DFT results

Q: What does r²SCAN give for Ba4Mg3In2 [C2/m] (remark: metallic, and in good metals electrons carry most of the heat)?
A: The B/G is 1.74, the longitudinal sound velocity is 2.76 km s⁻¹, the shear sound velocity is 1.58 km s⁻¹, the average speed of sound is 1.75 km s⁻¹, the Debye temperature is 154 K and the amorphous limit of the lattice thermal conductivity is 0.29 W/mK.

Task: estimate the r²SCAN result for the (311) surface of Hf2TiO6 [Pbcn].
Answer: surface formation energy 1.31 J/m^2

Task: estimate the r²SCAN result for Ga3AlO6 [P-1].
Answer: total (electronic + ionic) dielectric constant 10.3

Task: estimate the r2SCAN+rVV10 result for C26H28Cl2N4O2RuS2 [C2].
Answer: electron mass 3° off the [10−1] direction 3.4 m_0, effective mass of electrons along the crystallographic b axis 8.7 m_0 and me* at 23° from the ab-plane normal 9.5 m_0

Q: What does r²SCAN give for RhIrCu [P4/nmm]?
A: The lightness (L*) is 89, the a* coordinate in CIELAB color space is 0.00, the colour coordinate b* is 3 and the chroma in the CIE L*a*b* colour space is 3.

Q: What does r2SCAN shifted to the HSE06 gap give for K3Na(SO4)2 [P-3m1]?
A: The photon energy at which the direct absorption coefficient reaches 1 μm⁻¹ is 9.00 eV, the calculated blueshift of the absorption onset from the bandgap is 1.54 eV, the photon energy at which the direct absorption coefficient reaches 10 μm⁻¹ is 9.58 eV, the α_direct at λ = 589 nm is 0.00 per μm and the ideal solar cell efficiency for a 0.5 μm thick absorber with direct absorption only is 0.0 %.

Q: What does r²SCAN give for C15b YMgNi4?
A: The mean force-constant self-term for Y is 146 N/m, the mean force-constant self-term for Mg is 84 N/m and the mean force-constant self-term for Ni is 126 N/m.

Q: What does r2SCAN+rVV10 give for CuSbF5 [C2/c]?
A: The ΔHf is -2.19 eV/atom.

Task: estimate the Boltzmann equation in r2SCAN+U result for BaCu2O4 [Fmmm] (temperature: 300).
Answer: directionally averaged κL at room temperature (BTE, r2SCAN+U) 13.85 W/mK, r2SCAN+U phonon thermal conductivity at room temperature in the direction of poorest heat conduction 4.23 W/mK, lattice thermal conductivity anisotropy κ_max/κ_min at room temperature (r2SCAN+U) 7.4, mean relative phonon linewidth at room temperature (r2SCAN+U) 1.4 % and κC/(κP + κC) at room temperature (r2SCAN+U phonon BTE) 2.14 %

Q: What does r²SCAN give for Y2AuSn [Amm2]?
A: The magnetic moment per atom is 0.00 μ_B/atom.

Q: What does r2SCAN+rVV10 shifted to the HSE06 gap give for Ca2SnTe3 [Immm]?
A: The RI (long-wavelength limit) is 3.26, the ε∞ is 10.6, the birefringence in the long-wavelength limit is 0.740, the birefringence at 589 nm is 1.471 and the photon energy at which the direct absorption coefficient reaches 1 μm⁻¹ is 1.62 eV.

Q: What does r²SCAN give for Ba2Pd3AgGe4 [P-4m2]?
A: The B0 is 78 GPa.

Q: What does r²SCAN give for KH2PO2 [C2/c]?
A: The Frohlich constant for electrons is 5.04, the electron polaron binding energy Ep is 203 meV, the dimensionless Fröhlich hole–phonon coupling constant is 9.72 and the effective longitudinal optical phonon frequency is 38 meV.

Task: estimate the r2SCAN+rVV10 result for Ta3WSeS7 [R3m].
Answer: plasma energy 2.14 eV, RMS Fermi velocity 2.68 ×10⁵ m/s, product of resistivity and mean free path 31.7 ×10⁻¹⁶ Ω m², minimum plasma frequency 0.51 eV, maximum plasma frequency 2.60 eV and product of bulk resistivity and mean free path (ρ0λ) along the optimal axis 21.6 ×10⁻¹⁶ Ω m²

Q: What does r²SCAN give for FeB-type HfSi?
A: The V/N is 16.9 Å³ per atom.
When it is measured, the volume is 16.97 Å³/atom (diffraction).

Task: estimate the r²SCAN result for Ba4Nb2O9 [P321].
Answer: V/N 17.3 Å³ per atom

Task: estimate the HSE06 result for a N substitutional on O (N_O) in Sn(IO3)4 [P-1] (Wyckoff site 2i, x = 0.21, y = 0.06, z = 0.2).
Answer: trap level Et − Ev (0/-) 1.87 eV and trap depth Ec − Et (0/-) 2.33 eV

Task: estimate the r²SCAN result for LaIr2GaP [P4/nmm].
Answer: shear modulus 54.1 GPa, modulus of elasticity 147 GPa, Poisson ratio 0.36, volumetric mass density 11.7 g/cm^3, incompressibility K 171 GPa and universal elastic anisotropy (AU) 1.4

Task: estimate the r2SCAN+rVV10 result for Fe-57 Moessbauer spectrometry of Fe2HCl6 [P-1].
Answer: site-averaged ⁵⁷Fe isomer shift δIS referenced to bcc iron 0.55 mm/s

Task: estimate the CHGNet 0.3.0 (machine-learned potential) result for A15 V3Sn [Pm-3n] ((001) biaxial strain, ε∥ = +1%, ε⊥ = 0).
Answer: frequency of the lowest Γ-point optical mode (negative values denote imaginary frequencies) 72.84 cm^-1

Task: estimate the r2SCAN+rVV10 shifted to the HSE06 gap result for RbPuGeTe3 [P21/m].
Answer: 589 nm refractive index for polarization 17° off the c-axis 2.78, index of refraction at 38° to the a-axis for a wavelength of 589 nm 3.13 and refractive index n along [010] at λ = 589 nm 3.45

Q: What does r²SCAN give for Sc6Co2Zn [Immm]?
A: The average Bader charge of Sc is 1.16 e, the average Bader charge of Co is -2.33 e and the average Bader charge of Zn is -2.27 e.

Task: estimate the r²SCAN result for Ca3Pt3CuAs4 [Pmmm].
Answer: DOS(EF) 0.23 per eV per atom

Task: estimate the HSE06 result for a Ga substitutional on Cd (Ga_Cd) (site 4 of 4) in CdZnO2 [Cm] (1 of 8 replaced).
Answer: calculated widest DOS gap near the Fermi level EF 1.152 eV and calculated energy gap between occupied and unoccupied states 0.000 eV